At the r²SCAN, Reuss's bound at 300 K level, CoAs (Pnma) shows a B$_R$ (300 K, r2SCAN) of 150.4 GPa. Experiment gives CoAs (Pnma) a bulk modulus of 123 GPa (MnP-type orthorhombic, high-pressure diffraction).